According to r²SCAN, LiLaOSe (P4/nmm, tetragonal) has a distance to the convex hull of 0.0 meV/atom, a crystal binding energy relative to isolated atoms of 5.41 eV/atom and a ρ_calc of 5.26 g/cc.
According to r²SCAN, Ti2Co2Ir2ZnAl (P-4m2, tetragonal) has an elastic stiffness C11 of 343 GPa, an elastic stiffness C12 of 95.4 GPa, an elastic stiffness C13 of 171 GPa, an elastic stiffness C33 of 266 GPa, an elastic stiffness C44 of 127 GPa and an elastic stiffness C66 of 46.6 GPa.
At the r²SCAN level, intermetallic NiRuGa2(001) surface (P4/mmm, tetragonal) (a half-occupied layer of Ga termination above NiRu) shows a surface energy of 1.82 J m⁻².
At the r²SCAN level, titanium nickelide (Pnma, orthorhombic) shows a wavelength of the dip in R(λ) of 480 nm and a reflectivity at the bottom of the spectral dip of 51 %.
At the LDA level, Ag2CdGeS3Se (Cm) shows a ΔEf of -0.37 eV/atom.
According to r²SCAN, Y2Ga (Pnma) has a mean atomic volume of 26.7 Å³/atom.
At the r²SCAN level, the (11-20) surface of Y3Ni2RhSb3 (P3m1) (no spin) shows a surface energy of 1.26 J m⁻².
At the r²SCAN level, Zr2GeTe (R3m, rhombohedral) shows a shortest Zr–Ge bond length of 2.66 Å and a shortest Zr–Te bond length of 3.00 Å.
According to PET-OMAD-S+D3(BJ) (machine-learned potential), cinnabar (HgS) (P3221) has a mean atomic volume of 21.5 Å³/atom. Measurements on it find a volume of 23.55 Å³/atom (diffraction).
At the r2SCAN with HSE06 band edges level, substitutional Mg on the Sc site (Mg_Sc) in strontium scandium oxide Sr3Sc2O6 (I4/mmm, tetragonal) (in the growth regime where the defect forms most readily) shows a ΔEf(q = +1) with the Fermi energy at the VBM of 0.93 eV and a ΔEf(q = -1) with the Fermi energy at the VBM of 1.66 eV.
At the PET-MAD-S 1.6 (machine-learned potential) level, potassium hexafluoroiodate(V) (R-3, rhombohedral) shows a Voigt–Reuss–Hill shear modulus of 11.40 GPa, a Young's modulus E in the Hill approximation of 28.68 GPa, an elastic tensor component C11 of 42.24 GPa, an elastic tensor component C12 of 13.70 GPa, an elastic tensor component C13 of 5.87 GPa and an elastic tensor component C33 of 42.97 GPa.
According to DD-r2SCANH with spin-orbit coupling, brannerite-type zinc metavanadate (C2/m, monoclinic) has a theoretical band-gap energy of 4.24 eV. In experiments on it, the band gap is 2.09 eV (powder, diffuse reflectance).
At the r2SCAN+U level, K2Cu3Ge5O14 (P-1) shows an EFG Vzz (K) of 1.87 ×10²¹ V/m², a quadrupole asymmetry parameter for potassium of 0.95, a magnitude of the K quadrupole coupling constant of 2.72 MHz and a highest ν_NQR(K) of 1.55 MHz.
At the r²SCAN level, intermetallic Ca2Rh2GaSn3 (Cm, monoclinic) shows a shear modulus G of 37.8 GPa, a Young's modulus E of 96.9 GPa, a lateral contraction ratio ν of 0.28, a ρ_calc of 6.91 g/cc, a bulk modulus B of 71.4 GPa and an elastic anisotropy (universal index) of 0.87.
According to HSE06 + SOC, the barium hafnium sulfide Ba5Hf4S13 (I4/mmm, tetragonal) has a S (undoped, τ ∝ 1/DOS, 900 K) of -779 μV/K.
According to r²SCAN, intermetallic CeNiIn4 (Cmcm, orthorhombic) has a number of electrons in occupied 5s states per In atom of 1.1, an EF-referenced center of mass of the occupied In 5s partial DOS of -5.67 eV, a number of electrons in occupied 5p states per In atom of 2.0 and an EF-referenced center of mass of the occupied In 5p partial DOS of -3.12 eV.